Experimental results

formula	unit cell volume (measured)
P2W (C2/m, 12 atoms per cell, diffraction)	175.2 Å³, or 14.60 Å³ per atom
MnFe2O4 (partly inverse spinel, Fd-3m, Z = 8, inversion parameter 0.10)	615.6 Å³, or 10.99 Å³ per atom
(NH4)2PdCl6 (K2PtCl6 type, Fm-3m, Z = 4)	944.1 Å³, or 13.88 Å³ per atom
ScCo2Sn (Fm-3m, 16 atoms per cell, diffraction)	236.9 Å³, or 14.81 Å³ per atom
BAs (cubic, F-43m, Z = 4, 298 K)	109 Å³, or 13.63 Å³ per atom
ScNiB4 (Pbam, Z = 4, diffraction)	212.3 Å³, or 8.84 Å³ per atom
SrMnO3 (cubic perovskite, Pm-3m, 5 atoms per cell, powder, diffraction)	55.05 Å³, or 11.01 Å³ per atom
LiFe5O8 (α, inverse spinel, P4332, Z = 4, heated in air at 850 C)	579.7 Å³, or 10.35 Å³ per atom